Simulation summary

crystal	space group	case	method	result	experiment
cooperite (platinous sulfide)	-	-	PET-MAD-S 1.6 (machine-learned potential)	volume 18.6 Å³ per atom	volume 18.36 Å³/atom (diffraction)
monoclinic BaSb2O4	C2/c	-	HSE06	computed least direct gap 2.65 eV	-
rhombohedral magnesium germanium nitride	R-3m	-	PBEsol	bulk modulus 198 GPa	-
orthorhombic BaNiN (barium nickel nitride)	Cmcm	-	r²SCAN+rVV10	volume 20.4 Å³ per atom	BaNiN (Pnma): volume 19.89 Å³/atom (diffraction)
orthorhombic ScTcB2 (scandium technetium boride)	Amm2	-	r²SCAN	computed band gap 0.00 eV	-
tetragonal Li2EuAlO4 (lithium europium aluminum oxide)	I-42m	-	the free ion's multiplets	free f ion's effective moment at 300 K 3.1 μB	-
orthorhombic HfWTi2O8 (hafnium tungsten titanium oxide)	Cmm2	-	LDA	density of states within about 0.4 eV of the Fermi level 0.501 states/eV per atom; spin polarisation near the Fermi level 8.09 %; largest spin moment on one atom 0.194 μB	-
cubic intermetallic Ca3Mg	Pm-3m	-	PBEsol, quasi-harmonic to first order	mean linear thermal expansion at 300 K by PBEsol 23.3 10⁻⁶/K; mean Grüneisen parameter at 300 K by PBEsol 1.24	-
triclinic NiCr(BO3)2	P1	-	r²SCAN+U	net magnetic moment 0.00 μB per atom	-
tetragonal Li2MnOSe	P4/mmm	-	r²SCAN+rVV10	net magnetic moment 0.00 μB per atom	-
monoclinic AgCuI2 (silver copper iodide)	P21/m	isolated sheet, 2-layer-thick film	PET-OMat-S+D3(BJ) (machine-learned potential)	cleavage energy 0.38 J/m²	-
HfNiGe	F-43m	-	SCAN	bulk modulus 165 GPa	-